First-principles data

According to r²SCAN, CrP₂ on top of Ge(111) has an interfacial energy σ of 1.33 J/m². At the r2SCAN+rVV10 with HSE06 band edges level, the Co(101̄0)/1L-WSe₂ contact (remark: this method failed a lab check: a barrier's change between two contacts, against spectra) shows an n-type barrier height of 0.714 eV and a p-type barrier height of 1.036 eV. At the r2SCAN with HSE06 band edges level, an Al dopant on a Mg site in MgGeO₃ [Pbca, orthorhombic] (8c position, (x, y, z) = (0.15, 0.12, 0.16), growth chemical potentials minimizing the defect's E_form) (remark: further charges may be stable) shows a ΔE_f(q = +1) with the Fermi energy at the VBM of -3.03 eV. At the HSE06 level, a Ru dopant on an In site in chalcopyrite CuInS₂ [I4̄2d, tetragonal] (1-in-8 replacement) (remark: doubtful: the run may have ended in a false, metastable or unconverged electronic or spin state) shows a theoretical largest E_g near the Fermi energy of 0.353 eV and a theoretical energy gap between occupied and unoccupied states of 0.000 eV. In experiments on undoped CuInS2 (chalcopyrite, I-42d), the band gap is 1.55 eV (single crystal, 4.2 K, photoluminescence). At the r²SCAN level, Hf₄NiP [P4/mcc, tetragonal] shows an unscreened free-electron (Drude) plasma energy of 3.00 eV, a smallest principal value of unscreened ħω_p of 2.59 eV, an energy of the lowest plasmon mode of 19.16 eV, a quasi-static Q_LSPR (−ε_1/ε_2) at 633 nm of 0.01, a solar absorptance at zero transmittance of 41 % and a visible light transmission (VLT) through a 10 nm film of 25 %. At the SCAN level, orthorhombic Cu₂GeSe₃ [Imm2, orthorhombic] shows a near-Fermi-level density of states (DOS, window half-width ≈ 0.4 eV) of 0.179 states/eV per atom. According to r²SCAN, AgBiO(SeO4) [C2/c] has an electron effective mass along [010] of 0.68 m_e, an electron effective mass at 6° from the normal to the bc plane of 0.72 m_e and a m_e* at 6° from c of 1.1 m_e. According to r²SCAN, ZrTiO₄ [P1, triclinic] has a bulk modulus B_0 of 192 GPa. When ZrTiO4 (columbite-type (alpha-PbO2), disordered cations, Pbcn) is measured, the bulk modulus is 144 GPa (ceramic, 300 K, high-pressure x-ray diffraction).